Simulation summary

| Compound | Space group | Case | Functional | Remark | Result | measured |
|---|---|---|---|---|---|---|
| alpha-Bi2O2(SeO3) | Aem2 | F on O's site, site 4a at 0 0 0.25, in the growth that favours it most | r²SCAN+rVV10 with HSE06 band edges | further charges may be stable | formation energy with Fermi level in mid gap 0.17 eV | - |
| hexagonal Sr2Ag3In6 | P-62m | - | r²SCAN | - | states at the Fermi level per eV per atom of its element (Sr 4d) 0.34; states at the Fermi level per eV per atom of its element (Ag 4d) 0.039; states at the Fermi level per eV per atom of its element (In 5s) 0.056; states at the Fermi level per eV per atom of its element (In 5p) 0.38 | - |
| tetragonal Mg2NF | I4_1/amd | interstitial N (N(i)) | r²SCAN with HSE06 band edges | - | zero phonon line (hole capture at charge 0) 1.98 eV; relaxation energy (hole capture at charge 0) 1.07 eV; mean phonon energy (hole capture at charge 0) 86 meV; lower bound on the Huang Rhys factor (hole capture at charge 0) 12.4; classical barrier to nonradiative capture (hole capture at charge 0) 0.19 eV; emission peak if radiative (hole capture at charge 0) 0.91 eV | - |
| monoclinic LaYIn2Se4 | P2/m | - | r²SCAN+rVV10 | - | isochoric specific heat at 298 K 0.252 J/(g K) | - |
| tetragonal Ni2B (dinickel boride) | I4/mcm | - | r²SCAN | - | lowest optical phonon at the zone centre (negative if imaginary) 159.9 cm⁻¹ | - |
| Cs2KMoF6 | Fm-3m | - | PBEsol | - | largest spin moment on one atom 1.891 μB | - |
| tetragonal LuOI (lutetium oxyiodide) | P4/nmm | - | r²SCAN+rVV10 | - | energy above hull 0.0 meV/atom; cohesive energy 5.92 eV/atom; density 7.81 g/cm³; formation energy with spin-orbit coupling -2.938 eV/atom | - |
| SrB2O4 | P21/c | - | HSE06 | - | electronic permittivity 2.84; refractive index 1.68; birefringence 0.016; reflectance below the gap 0.065; electronic polarisability 6.39 Å³ per formula unit | SrB2O4 (Pbcn): refractive index 1.65 (powder, at 589 nm, middle principal value, grain immersion) |